Simulation summary

With r²SCAN, we obtain for trigonal Pt2InSe3 (P-3m1) a volume of 22 Å³/atom.
With r2SCAN+SOC, we obtain for orthorhombic TiMoGe2Si2 (Amm2) a volume of 15 Å³/atom.
Calculations on alpha-anhydrous cadmium sulfate (Pmn2_1) (pressure: 8 GPa) with LDA yield a volume of 11 Å³/atom. Experimentally, CdSO4 (Pmn21) at ambient pressure has a volume of 12.12 Å³/atom (diffraction).
Calculations on monoclinic CaCo3(P2O7)2 (P2_1/c) with r2SCAN+U yield a volume of 11 Å³/atom.
Calculations on L12 titanium trialuminide (+1% (001) biaxial strain) with HSE06 yield a volume of 16 Å³/atom.
Calculations on rhombohedral Sr2Mg15In2 (R-3m) with r²SCAN yield a volume of 25 Å³/atom.
Calculations on a random solid solution of Fe0.25Zn0.75Cr2O4 (Fd-3m) with r2SCAN+U yield a volume of 10 Å³/atom.
Calculations on GaAl6Sb4As3 (R3m) with PET-OMAD-S (machine-learned potential) yield a volume of 26 Å³/atom.
With PET-OMat-S (machine-learned potential), we obtain for trigonal In2GaSb3 (P3m1) a volume of 34 Å³/atom.
Calculations on monoclinic Na2Sr3NpS6 (C2/m) with r2SCAN+rVV10 yield a volume of 25 Å³/atom.
With r2SCAN+rVV10, we obtain for tetragonal BaAc6Sb4Te2Se (I4/mmm) a volume of 38 Å³/atom.
Calculations on orthorhombic lanthanum sulfochloride (Pnma) with optB88-vdW yield a volume of 24 Å³/atom. Experiment gives LaSCl (Pbcm) a volume of 28.01 Å³/atom (diffraction).
With MACE-MPA-0 (machine-learned potential), we obtain for rhombohedral GaBAs2 (R3m) a volume of 19 Å³/atom.
Calculations on trigonal trisilver phosphate (P-3m1) (ε_[11-20] = +1%, uniaxial) with PBEsol yield a volume of 14 Å³/atom. Experimentally, unstrained Ag3PO4 (P-43n) has a volume of 13.68 Å³/atom (diffraction).
Calculations on tetragonal TaFe2Al5 (I4/mmm) with r²SCAN yield a volume of 14 Å³/atom.
With HSE06, we obtain for orthorhombic PbVO2(SeO3)F (Pbca) a volume of 15 Å³/atom. As measured, it has a volume of 14.46 Å³/atom (293 K, diffraction).